Zn3Pd5 [Cmmm, #65] by MACE-MPA-0 (machine-learned potential) (remark: without LO-TO splitting) → highest optical phonon frequency at Γ 210 1/cm
Ta2BaK2O7 [I4/mmm, #139], under an applied pressure of 16 GPa by MACE-MPA-0 (machine-learned potential) (remark: without LO-TO splitting) → highest optical phonon frequency at Γ 874 1/cm
2H-MoTe2 by rev-vdW-DF2 (remark: without LO-TO splitting) → highest optical phonon frequency at Γ 285 1/cm [measured: highest zone-centre phonon 290 cm⁻¹ (micro-Raman)]
Be2BaSi2O7 [Pmn21, #31] by r2SCAN (remark: without LO-TO splitting) → highest optical phonon frequency at Γ 1055 1/cm